Calculated properties

CaLaMg2 (Fm-3m) | r2SCAN meta-GGA | bulk modulus 31 GPa
Ag2InSn (Amm2) | r2SCAN meta-GGA | bulk modulus 66 GPa
HfF4 (C2/c) | r2SCAN meta-GGA | bulk modulus 149 GPa
Zn3GaO3N (P3m1) | r2SCAN meta-GGA | bulk modulus 162 GPa
Sc4As3S (Cmmm) | r2SCAN meta-GGA | bulk modulus 95 GPa
W2NiPt (Pmmm) | MACE-MPA-0 (machine-learned potential) | bulk modulus 305 GPa
Sn3(PO4)F3 (R3) | r2SCAN meta-GGA | bulk modulus 18 GPa
CoRhAs (P4/nmm) | r2SCAN meta-GGA | bulk modulus 201 GPa
rocksalt TbN | DFT (PBEsol) | bulk modulus 173 GPa [lab value: bulk modulus 176 GPa (high-pressure X-ray powder diffraction to 43 GPa)]
CsNa2Au3Bi2 (R-3m) | optPBE-vdW (remark: doubtful: it relaxed to a cell whose proportions differ from the given one's by over 8%) | bulk modulus 19 GPa
La3Mn2N5 (Immm) | DFT (PBEsol) (remark: not the ground state) | bulk modulus 162 GPa
Ag2CuSiSSe3 (Cm) | PET-OMat-S (machine-learned potential) | bulk modulus 57 GPa
GaSiO3 (P-31m) | DFT (PBEsol) | bulk modulus 147 GPa
ScHf4TaGe4 (P4/m) | r2SCAN meta-GGA | bulk modulus 143 GPa
Yb2Pb (P63/mmc) | r2SCAN meta-GGA | bulk modulus 41 GPa
Ag2CdSiSe3S (Cm) | r2SCAN+rVV10 | bulk modulus 55 GPa